Within r2SCAN+rVV10, CsNpSe2 in P63/mmc is found to have a sizes of spin moments (with spin-orbit coupling, Np) of 3.62 μB and a net spin moment (with spin-orbit coupling) of 3.88 μB per formula unit. Within r²SCAN, glassy Au₂₂Ni₆₁P₁₇ (remark: a learned potential made the glass; the alloy has partly unmixed) is found to have a density of 11.1 g/cm³. Fd-3m C(100) on P4/nmm LaSF(101), fit 2 was studied in r2SCAN+rVV10, where its shortest distance across equals 1.77 Å. Hf₄SnPbAs₆ in I4̄2m was studied in SevenNet-l3i5 (machine-learned potential), where its volume equals 20.3 Å³ per atom. C₄H₁₄Li₂O₁₂P₄ in C2/c was studied in r2SCAN+rVV10, where its field gradient Vzz (P) equals 3.88 ×10²¹ V/m² and its field gradient's asymmetry (P) equals 0.99. InAlPAs(100) surface in Pmm2 (10.2 Å film) was studied in TASK, where its surface ionization energy equals 5.52 eV. ordered W₀.₅Mo₀.₅Te₂ in P6̄m2 was studied in r2SCAN+rVV10, where its mean on site force constant (W) equals 284 N/m, its mean on site force constant (Mo) equals 271 N/m and its mean on site force constant (Te) equals 169 N/m. La₂Rh₄SnAs₃ in P4̄m2 was studied in r²SCAN, where its mean Bader charge (La) equals 1.59 e, its mean Bader charge (Rh) equals -0.61 e, its mean Bader charge (Sn) equals 0.45 e and its mean Bader charge (As) equals -0.39 e. Within r²SCAN, LiAc2TcO6 in P21/c is found to have a sizes of spin moments (with spin-orbit coupling, Tc) of 1.03 μB. When KCoF3 (Pm-3m) is measured, the volume is 13.49 Å³/atom (diffraction). Within r2SCAN+D4, perovskite potassium trifluorocobaltate(II) is found to have a volume of 13.2 Å³ per atom. Within r2SCAN+rVV10, hexagonal TaSi₂(101̄0)/zircon-type YVO₄(100) (remark: this method failed a lab check: work of separation) is found to have a work of separation of 1.56 J/m². LaIr₂GeP in P4/nmm was studied in r²SCAN, where its volume equals 17.6 Å³ per atom. Zr3IrPtAuZn3 in P-6 was studied in r²SCAN, where its electrons per atom (filled shells, Au 5d) equals 9.6, its band centre from the Fermi level (filled shells, Au 5d) equals -5.28 eV, its electrons per atom (filled shells, Zn 3d) equals 9.9 and its band centre from the Fermi level (filled shells, Zn 3d) equals -7.34 eV. Sr2TbCu2GaO7 in Ima2 was studied in r²SCAN, where its mean spins with what they induce (Cu) equals 0.63 μB. Within r2SCAN+rVV10, P63/mmc AuSn(10-11) on P-4m2 AlGaAs2(100) [zincblende (110)] (remark: this method failed a lab check: work of separation) is found to have a work of separation of 1.07 J/m². C₁₈H₁₄O in P2₁ was studied in r2SCAN+rVV10, where its mean Bader basin volume (C) equals 11.5 Å³, its mean Bader basin volume (H) equals 6.3 Å³ and its mean Bader basin volume (O) equals 15.6 Å³. Within r²SCAN, Rb2Au2Se3S in Amm2 is found to have a lattice constant a of 3.675 Å, a lattice constant b of 11.17 Å, a lattice constant c of 11.38 Å, a density of 5.925 g/cm³ and a mean distance to the nearest neighbour of 2.712 Å. Within r²SCAN, HfTiAu6 in C2/m is found to have a states at the Fermi level per eV per atom of its element (Hf 5d) of 0.84, a states at the Fermi level per eV per atom of its element (Ti 3d) of 1.33 and a states at the Fermi level per eV per atom of its element (Au 5d) of 0.083. Within r²SCAN, CuScOS in P2221 is found to have an electrons per atom (filled shells, Cu 3d) of 9.7, a band centre from the valence band top (filled shells, Cu 3d) of -1.69 eV, an electrons per atom (filled shells, Sc 3d) of 1.3, a band centre from the valence band top (filled shells, Sc 3d) of -4.21 eV, an electrons per atom (filled shells, O 2p) of 4.9 and a band centre from the valence band top (filled shells, O 2p) of -4.47 eV. antifluorite Rh₂P(100)/tetragonal CaHI(001) was studied in r2SCAN+rVV10, where its shortest distance across equals 2.78 Å and its interface dipole equals 0.79 eV. Within PET-OMAD-S (machine-learned potential), Sc₃InAl₂N₆ in P3̄m1 (remark: without LO-TO splitting) is found to have a highest zone-center phonon of 683 cm⁻¹. PdRh₅Te₈ in F4̄3m was studied in r²SCAN, where its permittivity at 633 nm (ε1) equals 5.2 and its permittivity at 633 nm (ε2) equals 17. Within r²SCAN, crystalline Tc/HfSiO₄ (remark: a learned potential made the glass) is found to have a work function of the parted electrode of 4.722 eV and a unrelaxed work of separation of 1.526 J/m². When undoped Ag3PS4 (Pmn21) is measured, the band gap is 2.43 eV (powder, diffuse reflectance). A substitutional Ge impurity at the Ag site (Ge_Ag) (site 1 of 2) in silver orthothiophosphate in Pmn2₁ (1 in 12) was studied in r²SCAN, where its theoretical widest gap near the Fermi level equals 1.180 eV and its theoretical gap between filled and empty levels equals 0.000 eV. Within r²SCAN, AgHgPS4 in Pc is found to have an energy above hull of 0.0 meV/atom, a cohesive energy of 2.92 eV/atom, a density of 4.97 g/cm³ and a formation energy with spin-orbit coupling of -0.275 eV/atom. Within HSE06 with r2SCAN's spin-orbit shift, a GaS/SnS₂ van der Waals heterostructure is found to have a theoretical lower sheet's gap of 2.46 eV and a theoretical upper sheet's gap of 3.30 eV. In the lab, ZrO2 (phase not stated) shows a band gap of 5.8 eV (indirect). orthorhombic-I zirconium(IV) oxide was studied in an optimally tuned hybrid with spin-orbit coupling, where its theoretical band gap equals 5.90 eV. A chemically disordered alloy of V₀.₇₅Ti₂.₂₅O₅ in P1̄ was studied in r2SCAN+U, where its mean sizes of spin moments in atomic spheres (Ti) equals 0.32 μB and its mean sizes of spin moments in atomic spheres (V) equals 1.76 μB. Within PBEsol+DMFT, Pt5Ni in Cmmm is found to have a largest lasting moment of a d shell in the paramagnet of 0.544 μB, a largest instantaneous moment of a d shell of 1.077 μB and a mass enhancement of the quasiparticles of 1.422. GdMg₃(111) surface in Fm3̄m (half a plane of Mg termination above Mg and Gd) was studied in r²SCAN, where its moment within spheres of topmost atoms (Gd) equals 7.42 μB. Li2Mg3F8 in P43212 was studied in r2SCAN+rVV10, where its volume equals 11.3 Å³ per atom. C8H18I4Si2 in P-1 was studied in HSE, where its theoretical least direct gap equals 3.86 eV, its theoretical band gap with spin-orbit coupling equals 3.76 eV and its theoretical least direct gap with spin-orbit coupling equals 3.76 eV.